The electron affinity is 0.24 eV for lutetium, 0.60 eV for cerium, 0.11 eV for praseodymium and 0.30 eV for gallium.